| Compound | Space group | Method | Volume [Å³/atom] | observed |
|---|---|---|---|---|
| B2 W0.5Mo0.5 | - | revPBE | 16 | - |
| monoclinic UO2(SeO4) | P2_1/c, monoclinic | HSE06+D3 | 15 | volume 15.43 Å³/atom (diffraction) |
| cubic Ir-Pd compound Ir3Pd | Pm-3m, cubic | PET-OMAD-S (machine-learned potential) | 14 | - |
| trigonal BaAlSiH | P3m1, trigonal | GGA-PBEsol | 20 | - |